Computed values

Within QSGW, argutite (germania) (-2% uniaxial strain along [001]) is found to have a theoretical band gap of 5.55 eV. As measured, unstrained GeO2 (rutile, P42/mnm) has a band gap of 4.68 eV (10 K, optical absorption).
Within r2SCAN+rVV10, GaHfCl5 in C2/c is found to have an energy of formation of -1.72 eV/atom.
Within HSE06, a defect pair of antisite C on the Si sublattice and the O interstitial in 4H-silicon carbide in P6₃mc, #186 (remark: C_Si–O_i can rearrange into a lower defect) is found to have a binding energy (positive if they attract) (Fermi level at mid-gap) of 1.03 eV, a binding energy (positive if they attract) (Fermi level at the conduction band's bottom) of -0.27 eV and a binding energy (positive if they attract) (between neutral defects) of 1.03 eV.
Y₄CS in P2/m, #10 was studied in r²SCAN, where its volume equals 24.8 Å³/atom.
lithium peroxide in P4₂/mnm, #136 (-1.6% uniaxial strain along [100]) was studied in BLYP, where its lowest optical phonon at the zone centre (negative if imaginary) equals 137.7 cm⁻¹.
Al7BN8 in Cm was studied in r²SCAN, where its Frohlich coupling (hole) equals 1.8 and its Frohlich coupling (electron) equals 0.94.
Within r²SCAN, PbBi₂O₆ in P4₂/mnm, #136 is found to have a states at Fermi level with spin-orbit coupling of 0.30 per eV per atom.
Within r2SCAN+rVV10, Rb₂CdPaSe₄ in P2/m, #10 is found to have a nearest neighbours (Cd–Se) of 2.85 Å, a nearest neighbours (Pa–Se) of 2.88 Å and a nearest neighbours (Rb–Se) of 3.35 Å.
AgAu2GeTe4 in I-42m was studied in r2SCAN+rVV10, where its states at Fermi level with spin-orbit coupling equals 0.50 per eV per atom.
A defect pair of Be at the Ga position and F at the O position in β-gallium(III) oxide was studied in r²SCAN, where its transition level above valence band (+1/0) equals -0.19 eV.
Co₂CuSnGe in Pmma, #51 was studied in r²SCAN, where its nearest neighbours (Co–Ge) equals 2.30 Å, its nearest neighbours (Cu–Cu) equals 2.49 Å and its nearest neighbours (Co–Sn) equals 2.58 Å.
Within r²SCAN, SrNb₂Ir₂ in I4/mmm, #139 is found to have an elastic constant (C11) of 241 GPa, an elastic constant (C12) of 118 GPa, an elastic constant (C13) of 97.9 GPa, an elastic constant (C33) of 180 GPa, an elastic constant (C44) of 49.3 GPa and an elastic constant (C66) of 72.8 GPa.
Y₂Pt₂In in Cmmm, #65 was studied in r²SCAN, where its mean Bader charge (Y) equals 1.73 e, its mean Bader charge (Pt) equals -1.48 e and its mean Bader charge (In) equals -0.52 e.
Within r²SCAN, Sc₃HfZr₄ in Pmn2₁, #31 is found to have a states at Fermi level with spin-orbit coupling of 1.07 per eV per atom and a cohesive energy with spin-orbit coupling of 5.04 eV/atom.
Zr5RuSb3 in P63/mcm was studied in r²SCAN, where its electrons per atom (filled shells, Zr 4d) equals 3.2, its band centre from the Fermi level (filled shells, Zr 4d) equals -2.21 eV, its electrons per atom (filled shells, Ru 4d) equals 7.3, its band centre from the Fermi level (filled shells, Ru 4d) equals -2.48 eV, its electrons per atom (filled shells, Sb 5s) equals 1.5 and its band centre from the Fermi level (filled shells, Sb 5s) equals -10.33 eV.
Within r2SCAN+rVV10 with HSE06 band edges, a vacancy on the H sublattice in C₇H₁₄ClN₁₀NdO₆ in P1̄, #2 (site 2i at 0.48 0.34 0.74) (remark: further charges may be stable; 4f levels left out) is found to have a transition level above valence band (0/-1) of 2.05 eV and a transition level below conduction band (0/-1) of 3.28 eV.
Within r2SCAN+SOC, MgMnRu₂C in P4/mmm, #123 is found to have an orbital moments (spins along a, Mn) of 0.039 μB.
Ag at the Si position (site 2 of 2) in silica in Cc, #9 (1 in 12) was studied in HSE06, where its theoretical widest gap near the Fermi level equals 4.246 eV, its theoretical gap between filled and empty levels equals 1.908 eV, its net spin moment of the cell equals 3 μB and its largest spin moment on one atom equals 0.799 μB. Measurements on undoped SiO2 (phase not stated) find a band gap of 9.0 eV (300 K).
The (001) facet of ordered Sr₀.₇₅Ca₀.₂₅CuO₂ in Pmmm, #47 (top layer CuO, then SrO, CuO, SrO, CuO and CaO) was studied in r²SCAN, where its work function equals 5.94 eV.
Within revTPSS, ordered Ag₂Si₀.₅Ge₀.₅O₃ in Cm, #8 is found to have a density of states within about 0.4 eV of the Fermi level of 0.293 states/eV per atom.
Sr₃YB₂₄ in Pmmm, #47 was studied in r²SCAN, where its volume equals 10.3 Å³/atom.
the 4H-SiC (0001̄)–YB₁₂ interface was studied in r2SCAN with HSE06 band edges (remark: this method failed its lab check), where its electron barrier equals 1.60 eV and its hole barrier equals 1.54 eV.
Within r2SCAN+rVV10, C₆H₄ClN₃O₄ in P2₁, #4 is found to have a nearest neighbours (H–N) of 1.01 Å, a nearest neighbours (C–H) of 1.08 Å, a nearest neighbours (O–N) of 1.22 Å, a nearest neighbours (C–N) of 1.32 Å, a nearest neighbours (C–C) of 1.37 Å and a nearest neighbours (C–Cl) of 1.72 Å.
Within r²SCAN, BaNiAs in P6₃/mmc, #194 is found to have an energy of formation of -0.81 eV/atom.